Calculated properties

1. Bi2TbLi3 (space group P-3m1, no. 164): PBEsol, quasi-harmonic to first order PBEsol coefficient of linear thermal expansion (CLTE) at 300 K, averaged over the three axes 21.5 10⁻⁶/K, thermodynamic Gruneisen parameter γth from PBEsol at T = 300 K 1.53, PBEsol thermal pressure coefficient at 300 K 2.62 MPa/K
2. Gd(SeO3)Cl (space group Pnma): DFT-r2SCAN theoretical density 4.61 g/cc, energy above the lowest-energy combination of other phases -48 meV atom⁻¹, energy of cohesion 4.91 eV/atom
3. rocksalt potassium fluoride: DFT (LDA) (remark: without LO-TO splitting) highest-frequency Γ mode without LO–TO splitting 214 1/cm [observed: highest zone-centre phonon 185.8 cm⁻¹]
4. ordered BiI0.75Br0.25 (space group Cm, no. 8): r2SCAN+rVV10 me* 0.23 m₀
5. ordered In0.5Ga0.5N (space group R-3m, no. 166), +2% strain applied along the [0001] axis: DFT-PBEsol polycrystalline shear wave velocity 3.361 km/s, Debye temperature ΘD from the average sound velocity 501.2 K
6. Mn3Ba2As2O2 (space group I4/mmm, no. 139): DFT-r2SCAN theoretical density 5.83 g/cc, energy above the lowest-energy combination of other phases -10 meV atom⁻¹, energy of cohesion 4.44 eV/atom, N(EF) 0.21 per eV per atom
7. MnRbF6 (space group P-1, no. 2): r2SCAN+U (remark: the magnetic order is undecided) net magnetization 0.2 μB/atom
8. CrMnI4 (space group P-1, no. 2): r2SCAN+U V/N 36 Å³/atom